Computed values

We ran DD-RSH-CAM on a Cl self-interstitial in cubic Hg$_3$Se$_2$Cl$_2$ (I2$_1$3, cubic) and found that its transition level above valence band (+1/-1) is 2.66 eV and its transition level below conduction band (+1/-1) is 0.88 eV.
When orthorhombic Ba$_2$YAlS$_5$ (Cmc2$_1$, orthorhombic) is calculated with r2SCAN and r2SCAN+rVV10, the largest Pockels coefficient is 1.77 pm/V, the largest n3r is 18.5 pm/V and the largest n3r over the permittivity along the field is 1.67 pm/V.
When Sr2NdCu2GaO7 (Ima2, #46) is calculated with r2SCAN+U, the electrons per atom (filled shells, Ga 4p) is 0.8, the band centre from the valence band top (filled shells, Ga 4p) is -3.16 eV, the electrons per atom (filled shells, O 2p) is 5.1 and the band centre from the valence band top (filled shells, O 2p) is -2.32 eV.
We ran r2SCAN shifted to the HSE06 gap on rhombohedral Li$_4$CaP$_2$ (R$\bar{3}$m, rhombohedral) and found that its theoretical onset above band gap is 1.23 eV, its onset of direct absorption at 10 per μm is 3.12 eV, its direct absorption at 589 nm is 0.00 per μm and its efficiency of an ideal solar cell 0.5 μm thick by direct absorption is 2.8 %.
When orthorhombic Ag$_2$GeSiTe$_4$ (Fmm2, orthorhombic) is calculated with HSE06 + spin-orbit coupling, the undoped conductivity over relaxation time (300 K) is 0.00034 ×10¹⁸ per Ω m s, the undoped conductivity over relaxation time (600 K) is 0.054 ×10¹⁸ per Ω m s and the undoped conductivity over relaxation time (900 K) is 0.40 ×10¹⁸ per Ω m s.
We ran DFT (r2SCAN) on monoclinic RbK(OH)Cl (P2$_1$/m, monoclinic) and found that its quadrupole coupling size (Cl) is 1.03 MHz and its highest NQR line (Cl) is 0.534 MHz.
We ran evGW0@r2SCAN on orthorhombic ScBiO$_4$ (Cmmm, orthorhombic) (+1% (010) biaxial strain) and found that its theoretical band gap is 1.85 eV.
We ran r2SCAN+rVV10 with HSE06 band edges on BeO(11$\bar{2}$0) on BaF$_2$(110) and found that its valence offset (film less substrate) is 1.31 eV and its conduction offset (film less substrate) is 2.07 eV.
When hexagonal LaMgPt (P$\bar{6}$2m, hexagonal) is calculated with DFT (r2SCAN), the wavelength (dip in reflectance) is 410 nm and the reflectance (dip in reflectance) is 33 %.
When Co2B (I4/mcm) (+2.4% biaxial strain in the (001) plane) is calculated with DFT (r2SCAN), the density of states within about 0.2 eV of the Fermi level is 0.652 states/eV per atom, the spin polarisation near the Fermi level is -67.74 % and the largest spin moment on one atom is 1.484 μB. Experiment gives unstrained Co2B (I4/mcm) an ordered moment of 0.764 μB (for Co, saturation magnetization).
When orthorhombic Ag$_5$Al$_3$ (Amm2, orthorhombic) is calculated with DFT (r2SCAN), the bulk modulus is 108 GPa.
We ran DFT (r2SCAN) on rhombohedral Pt$_3$Ga$_2$S$_2$ (R$\bar{3}$m, rhombohedral) and found that its absorption of a small sphere in water (400 to 700 nm) is 18 μm²/μm³ and its absorption of a small sphere in water (700 to 1350 nm) is 7.4 μm²/μm³.
We ran PBE0 on hexagonal SrIn$_2$As$_2$ (P6$_3$/mmc, hexagonal) and found that its formation energy is -0.75 eV per atom.
We ran DFT (r2SCAN) on orthorhombic Ca$_3$RhIn (Fmmm, orthorhombic) and found that its elastic constant (C44) is 19.2 GPa, its elastic constant (C55) is 8.9 GPa and its elastic constant (C66) is 2.5 GPa.
We ran r2SCAN+rVV10 on orthorhombic MnGa (Cmcm, orthorhombic) and found that its volume is 14.4 Å³ per atom.
When GaP2 (Pa-3) is calculated with DFT (r2SCAN), the electron-phonon coupling constant λ is 0.479 and the electrons' mean free path at 300 K is 6.782 nm.
We ran DFT (r2SCAN) on orthorhombic Y$_3$TaO$_7$ (Cmcm, orthorhombic) (remark: has imaginary modes; without LO-TO splitting) and found that its highest zone-center phonon is 886 cm⁻¹.
We ran r2SCAN+rVV10 with HSE06 band edges on the Ni(111)/BeAl$_2$O$_4$(100) (olivine type) interface and found that its electron barrier is 5.16 eV.
We ran DFT (r2SCAN) on ScLiO2 (P63/mmc) and found that its density is 2.793 g/cm³, its mean distance to the nearest neighbour is 1.854 Å, its lattice constant a is 3.194 Å, its lattice constant c is 11.29 Å and its mean distance from the Li site to its 2 nearest neighbours is 1.764 Å.
When free carriers (electrons) in orthorhombic Ag$_5$VS$_4$F$_2$ (Amm2, orthorhombic) is calculated with r2SCAN + spin-orbit coupling (remark: The undoped crystal's own electrons and holes change the coefficient by 10 μV/K or more up to 10¹⁹ per cm³ at 600 K and up to 10²⁰ at 900 K, and the second set's often at heavier doping and lower temperature too. Those values, of which some even have their sign reversed, hang on the gap, and on giving electrons and holes the same relaxation time. r2SCAN usually makes a gap too narrow. HSE06 gives these bands a gap of 1.10 eV), the highest power factor over relaxation time (with a coefficient of at least 100 microvolt per K, 300 K) is 3.9 ×10¹⁰ W/(m K² s) and the highest power factor over relaxation time (with a coefficient of at least 100 microvolt per K, 600 K) is 15 ×10¹⁰ W/(m K² s).
When a N vacancy defect in cubic Zn$_4$P$_6$N$_{12}$S (I$\bar{4}$3m, cubic) is calculated with r2SCAN with HSE06 band edges (remark: further charges may be stable), the transition level above valence band (+3/+1) is 0.34 eV, the transition level below conduction band (+3/+1) is 5.48 eV, the transition level above valence band (+1/-1) is 3.07 eV, the transition level below conduction band (+1/-1) is 2.75 eV, the transition level above valence band (-1/-2) is 5.45 eV and the transition level below conduction band (-1/-2) is 0.38 eV.
When a neutral As self-interstitial in monoclinic Al$_5$As$_3$Se$_3$ (Pm, monoclinic) (33-atom cell, μ$_i$ = μ$_i$(pure element)) is calculated with rVV10 (remark: doubtful: it includes the strain energy of another functional's geometry), the formation energy is 2.26 eV.
We ran DFT (r2SCAN) on Zn2SiO4 (I-42m) and found that its hole mass (harmonic mean over directions) is 1.758 m_e.
When orthorhombic La$_2$PdIn$_3$ (Pmm2, orthorhombic) is calculated with DFT (r2SCAN), the resistivity times mean free path along worst axis is 65.3 ×10⁻¹⁶ Ω m².